olivine-type BeAl<sub>2</sub>O<sub>4</sub> (101) with an orthorhombic ZnSiN<sub>2</sub> (010) overlayer by r2SCAN+rVV10 with HSE06 band edges -> valence-band offset (ZnSiN<sub>2</sub> minus BeAl<sub>2</sub>O<sub>4</sub>) 1.53 eV, conduction-band offset (ZnSiN<sub>2</sub> minus BeAl<sub>2</sub>O<sub>4</sub>) -2.00 eV
rubidium scandium plutonium oxide (Rb<sub>2</sub>ScPu<sub>3</sub>O<sub>12</sub>) in C2 by hybrid DFT (HSE06) -> calculated direct gap E<sub>g</sub>^dir 2.37 eV
barium calcium zinc fluoride (BaCa<sub>2</sub>ZnF<sub>8</sub>) in P-1 by DFT (r2SCAN) -> electron band mass 0.61 m₀
AgAlS2 in R-3m by MACE-MPA-0 (machine-learned potential) -> average volume per atom 20.1 Å3/atom [measured: AgAlS2 (P3m1): volume = 18.14 Å³/atom (diffraction)]